DFT results

| Compound | Space group | System | Theory | Remark | Result | experimental value |
|---|---|---|---|---|---|---|
| strontium nitride iodide | R$\bar{3}$m, rhombohedral | - | HSE06 | - | ΔH$_f$ -1.14 eV atom⁻¹ | - |
| BaB6 | Pm-3m | - | PET-OMAD-S (machine-learned potential) | without LO-TO splitting | ω$_{max}$(Γ) 1091 1/cm | - |
| KMgCO$_3$F | P$\bar{6}$, hexagonal | - | r²SCAN | - | ε(0) 5.4 | - |
| Rb$_2$SiTe$_4$ | C2/m, monoclinic | - | r2SCAN+rVV10 | - | ΔH$_f$ -0.70 eV atom⁻¹ | - |
| alpha-tin(II) oxide | P4/nmm, tetragonal | nanosheet, 3 layers | LDA | - | energy of cleavage 0.50 J m⁻² | - |
| lanthanum indium oxide | R3c, rhombohedral | - | a calculation of effective masses (r2SCAN on HSE06's structure, without spin-orbit coupling) | - | smallest principal effective mass of holes 3.06 mₑ; hole effective mass in the heaviest direction 3.45 mₑ; splitting between the top two valence bands at the VBM 0.07 eV; minimum energy separation to the next conduction band for states near the CBM 1.36 eV; minimum splitting between the top two valence bands near the VBM 0.00 eV | - |
| ordered Mg$_{0.5}$Zn$_{0.5}$O | R$\bar{3}$m, rhombohedral | - | PET-OMAD-S (machine-learned potential) | without LO-TO splitting | ω$_{max}$(Γ) 535 1/cm | - |
| sodium aurate | Cmcm, orthorhombic | - | r2SCAN+rVV10 | - | density ρ 7.38 g/cm³; cohesive energy 3.52 eV atom⁻¹ | - |
| HfNbTiN3 | I4mm | - | PBEsol | - | ΔH$_f$ -1.65 eV atom⁻¹ | - |
| MnIr$_2$Si | Fm$\bar{3}$m, cubic | - | PBE | - | ΔH$_f$ -0.34 eV atom⁻¹ | - |
| LaAgTa4O12 | Amm2 | - | r²SCAN | - | net magnetic moment μ 0.00 Bohr magnetons per atom | - |
| Au$_2$Pd | C2/m, monoclinic | - | r2SCAN with the coupling to phonons | - | electronic heat capacity coefficient γ$_{el}$ (r2SCAN functional) 2.43 mJ/(mol K²) | - |
| Ni$_3$PtFe | I4mm, tetragonal | - | PET-OMat-S (machine-learned potential) | - | ΔH$_f$ -0.04 eV atom⁻¹ | - |
| Nd2MgSiO6 | P21/c | - | PBE | - | modulus of rigidity 91 GPa; tensile modulus 227 GPa | - |
| tetragonal lead titanium oxide | - | +1.2% biaxial strain in the (100) plane | GW (G0W0@LDA) | - | calculated smallest valence-to-conduction band gap at the same k-point 4.247 eV | - |
| CrNiTl$_2$Cl$_6$ | P4/mmm, tetragonal | - | r2SCAN+U | - | maximum local moment m$_{max}$ 3.45 Bohr magnetons; saturation magnetisation μ_0M_s 0.10 T; absolute value of the spin polarization at E$_F$ 100 %; energetic preference for ferromagnetism over the lowest-lying alternative ordering -15 meV per magnetic atom | - |
| Sn$_5$Mn$_6$YGe | P$\bar{6}$m2, hexagonal | - | r²SCAN | - | average volume per atom 18.7 Å³/atom | - |
| (C$_4$H$_6$O$_2$)(Br$_2$) | C2/m, monoclinic | - | r2SCAN+D4 | - | net magnetic moment μ 0.00 Bohr magnetons per atom | - |
| Cu$_2$TlS$_2$ | I4/mmm, tetragonal | - | r²SCAN | - | optical transmission window width above the lowest-energy plasmon 0.58 eV; bandwidth of hyperbolic dispersion 0.15 eV; CIELAB chroma 13; lightness in CIE L*a*b* colour space 62; a* value -10; b* component in CIE L*a*b* color space 8 | - |
| CuTlO$_2$ | R$\bar{3}$m, rhombohedral | - | r²SCAN | - | density ρ 8.15 g/cm³; formation energy ΔE$_{cp}$ relative to the most competing phases 100 meV/atom; cohesive energy 3.57 eV atom⁻¹; D(E$_F$) 0.26 per eV per atom | - |
| 2H-stannic sulfide | P$\bar{3}$m1, trigonal | nanosheet, 3 layers | PBE+D3 | - | energy of cleavage 0.29 J m⁻² | - |
| NiAs-type titanium monoantimonide | - | u: 6.0, double counting: fixed, kelvin: 600 | PBEsol+DMFT at 600 K with U = 6 eV and a fixed double counting | - | proportion of states on the magnetic ions at the poorer edge of the DMFT band gap, defined as 0 if the gap is absent or set by a broad band 0.0 % | - |
| MgZn3O4 | Pm-3m | - | r2SCANh | - | calculated lowest direct bandgap 4.24 eV; density ρ 6.19 g/cm³; formation energy ΔE$_{cp}$ relative to the most competing phases 72 meV/atom | MgZn3O4 (alloy, P63mc): band gap 3.83 eV (film, optical absorption) |
| Zr3InN | Pm-3m | - | PBEsol | - | ΔH$_f$ -0.97 eV atom⁻¹ | - |
| AlTl$_2$F$_5$ | P4/mmm, tetragonal | - | r²SCAN | - | density ρ 6.06 g/cm³; formation energy ΔE$_{cp}$ relative to the most competing phases 8 meV/atom; cohesive energy 4.44 eV atom⁻¹ | - |
| W$_2$BSi | P$\bar{6}$m2, hexagonal | - | PET-MAD-S 1.6 (machine-learned potential) | - | lowest optical phonon frequency at Γ (imaginary shown as negative) 156.6 1/cm | - |
| Sr$_2$BN$_5$ | C2/m, monoclinic | - | HSE06 | - | calculated lowest direct bandgap 3.82 eV; density ρ 2.90 g/cm³; formation energy ΔE$_{cp}$ relative to the most competing phases 43 meV/atom | - |
| Sn$_4$Pd$_5$Mn$_4$ | P$\bar{4}$3m, cubic | - | r²SCAN | - | calculated energy band gap 0.00 eV | - |
| cubic boron nitride | - | -1% biaxial strain in the (111) plane | PBEsol | - | conduction-band effective mass 0.38 mₑ | - |
| Ta$_2$LaCeSe$_2$ | P4mm, tetragonal | - | MS2 | - | electronic density of states near the Fermi level (within about 0.4 eV) 1.329 states/eV per atom | - |
| stannous sulfide | P4$_2$/mmc, tetragonal | - | PBEsol | - | lowest optical phonon frequency at Γ (imaginary shown as negative) -66.12 1/cm | - |
| Rh$_4$YB | P6/mmm, hexagonal | - | r²SCAN | - | solar absorptance α$_s$ (flat surface) 35 %; plasmonic FOM (−Re ε/Im ε) at 250 nm 0.49; R(250 nm) 49 %; visible light transmittance of a film 10 nm thick 18 % | - |